FeGa3O6 (space group C2/c, monoclinic) was studied in HSE06, where its calculated E_g (direct) equals 3.96 eV. Experiment gives Ga1.5Fe0.5O3 (alloy, C2/m) a smallest direct gap of 3.68 eV (film, doped, optical transmission).
Within evGW0, cubic double perovskite Ba2O6WZn (on the r2SCAN structure) is found to have a calculated E_g (direct) of 5.11 eV.
Within HSE06, Bi2O2(SO4) (space group C2/c) is found to have a calculated E_g (direct) of 4.33 eV.
NaO4Rb2Re (space group I-4, tetragonal) was studied in r2SCAN, where its calculated E_g (direct) equals 2.14 eV and its calculated band gap in the presence of spin-orbit coupling equals 1.91 eV.
SrPbO3 (space group R-3) was studied in HSE06, where its calculated E_g (direct) equals 3.09 eV, its ρ equals 7.22 g/cm^3 and its formation energy ΔE_cp relative to the most competing phases equals 12 meV atom⁻¹. When SrPbO3 (Pnma) is measured, the band gap is 1.76 eV (optical). When SrPbO3 (orthorhombic distorted perovskite, Pnma) is measured, the density is 7.79 g/cm³.
TlCoBr4 (space group P-1) was studied in HSE06, where its calculated E_g (direct) equals 0.49 eV.
Br4HgPbTl2 (space group C2/m, monoclinic) was studied in HSE06, where its calculated E_g (direct) equals 2.70 eV, its calculated band gap in the presence of spin-orbit coupling equals 2.03 eV and its calculated minimum vertical band gap in the presence of SOC equals 2.48 eV.
F8Fr2Mg3 (space group C2/m, monoclinic) was studied in HSE06, where its calculated E_g (direct) equals 7.35 eV, its calculated band gap in the presence of spin-orbit coupling equals 7.04 eV and its calculated minimum vertical band gap in the presence of SOC equals 7.04 eV.
Within HSE06, CuF6K2Rb (space group P21/c, monoclinic) is found to have a calculated E_g (direct) of 4.32 eV.
Mn3O8Te (space group P1, triclinic) was studied in r2SCAN+U, where its calculated E_g (direct) equals 0.96 eV and its calculated band gap in the presence of spin-orbit coupling equals 0.92 eV.
Within HSE06, ScGaO3 (space group R-3) is found to have a calculated E_g (direct) of 6.29 eV and a calculated band gap in the presence of spin-orbit coupling of 6.20 eV.
Within HSE06, Ba2HoO6Pa (space group Fm-3m, cubic) (remark: 4f levels left out) is found to have a calculated E_g (direct) of 5.51 eV, a calculated band gap in the presence of spin-orbit coupling of 5.12 eV and a calculated minimum vertical band gap in the presence of SOC of 5.16 eV.
Cm2Br3 (space group C2/m, monoclinic) was studied in HSE06, where its calculated E_g (direct) equals 1.20 eV and its calculated band gap in the presence of spin-orbit coupling equals 1.09 eV.
NaAgBr4 (space group P21/c) was studied in HSE06, where its calculated E_g (direct) equals 1.16 eV and its calculated band gap in the presence of spin-orbit coupling equals 1.05 eV.
Within HSE06, C10H12MnN2O6 (space group C2/c, monoclinic) is found to have a calculated E_g (direct) of 5.00 eV.
Br6InLi2Sb (space group R-3, rhombohedral) was studied in HSE06, where its calculated E_g (direct) equals 2.51 eV, its calculated band gap in the presence of spin-orbit coupling equals 2.23 eV and its calculated minimum vertical band gap in the presence of SOC equals 2.23 eV.